Simulation summary

AgCuAl4 [P4/mmm] by rMGGAC → density of states within about 0.2 eV of the Fermi level 0.241 states/eV per atom
Ba2Pd3ZnSn4 [P-4m2] by DFT-r2SCAN → colour CIELAB (L*) 80, colour CIELAB (a*) 0.00, colour CIELAB (b*) 15, colour CIELAB (C*) 15
Cd4MnSe2Te3 [Imm2] by BEEF-vdW (remark: not the ground state) → formation energy -0.46 eV/atom
FeCoGaGe [F-43m] by r2SCAN+SOC → orbital moments (spins along c, Co) 0.023 μB, orbital moments (spins along a, Co) 0.031 μB
VCr2C [Cmcm], dilute Ir solute by DFT-r2SCAN (remark: it replaces V; with a chemical potential of -1.2 eV for the replaced atom) → heat of solution from its element -0.17 eV
ScVO2(SeO3)2 [P21/c] by DFT-r2SCAN → bulk modulus 42 GPa
cubic zinc sulphide by DFT-r2SCAN → volume 19.6 Å³/atom [observed: volume 19.84 Å³/atom (diffraction)]
Zr4Co3Rh [Pm] by DFT-r2SCAN → plasma frequency 2.59 eV, rms Fermi velocity 2.87 ×10⁵ m/s, resistivity times mean free path 22.8 ×10⁻¹⁶ Ω m², lowest plasma frequency 2.20 eV, highest plasma frequency 2.76 eV, resistivity times mean free path along best axis 19.3 ×10⁻¹⁶ Ω m²
wurtzite GaN [P63mc], interstitial F by r2SCAN with HSE06 band edges → transition level above valence band (+1/-1) 0.57 eV, transition level below conduction band (+1/-1) 2.62 eV
Tl2TeI4Cl2 [C2/m] by r2SCAN+rVV10 → mean Bader basin volume (Tl) 33.5 Å³, mean Bader basin volume (Te) 20.5 Å³, mean Bader basin volume (I) 43.4 Å³, mean Bader basin volume (Cl) 30.0 Å³
Sc5Ge2Sb2 [Cmce], 121Sb Mössbauer spectrum by DFT-r2SCAN → isomer shift against InSb (Sb) 1.35 mm/s, quadrupole coupling (Sb) 1.80 mm/s, field gradient Vzz (Sb) -4.10 ×10²¹ V/m², field gradient's asymmetry (Sb) 0.55
CaYPd5Si2 [P4/mmm] by DFT-r2SCAN → unscreened plasma energy of free electrons 4.21 eV, least unscreened plasma energy over polarisations 4.14 eV, lowest plasmon 11.68 eV, plasmonic quality −ε1/ε2 at 633 nm 0.60, sunlight absorbed by an opaque piece 38 %, daylight through a 10 nm film 32 %